compound, space group, case, experimental value, functional, result
Sr2NiIrO6, P1, -, -, r²SCAN+U, atomic volume 12.2 Å³/atom
Al2BeS4, I-42m, -, -, Boltzmann equation in r²SCAN, "relative coherence contribution to the lattice thermal conductivity at 300 K (BTE, r2SCAN) 0.37 %; anisotropy factor κ_lat(max)/κ_lat(min) at T = 300 K from the BTE with the r2SCAN meta-GGA 1.06; κ_lat along the lowest-conductivity axis (T = 300 K, BTE, r²SCAN) 26.93 W/mK; average phonon linewidth-to-frequency ratio at 300 K from the Boltzmann transport equation with r2SCAN 0.52 %; direction-averaged lattice contribution to the thermal conductivity at 300 K from Boltzmann transport theory at the r2SCAN level 27.43 W/mK"
fcc copper, -, -1% uniaxial strain along [110], unstrained Cu (Fm-3m): volume 11.81 Å³/atom (diffraction), DFT-PBEsol, atomic volume 11.3 Å³/atom
Co2SrSi2, Cmcm, -, -, DFT (r2SCAN), Sr 4d projected DOS at the Fermi level (states/eV per Sr atom) 0.038; Co 3d projected DOS at the Fermi level (states/eV per Co atom) 0.13; Si 3p projected DOS at the Fermi level (states/eV per Si atom) 0.048
SiC6N4H8F6, Cmmm, -, -, r²SCAN + spin-orbit coupling, valence-band spin splitting 0.00 meV; coefficient α of the SOC-induced valence-band spin splitting 0.00 eV Å; energy separation of the spin-split conduction bands 0.00 meV; conduction-band spin-splitting coefficient α 0.00 eV Å
Ga2Ag2Ba, I4/mmm, -, -, hybrid DFT (HSE06), ΔE_f -0.31 eV per atom
AgAl2AsTe2, I-4m2, -, -, DFT (r2SCAN), density ρ 4.883 g/cc; mean nearest-neighbor separation 2.588 angstrom; unit cell dimension a 4.192 angstrom; c-axis lattice parameter 19.05 angstrom; mean distance d_avg of the 4 nearest atoms from the Al site 2.564 angstrom
TlAlTe2, I4/mcm, -, -, r²SCAN+rVV10, electron effective mass 0.41 mₑ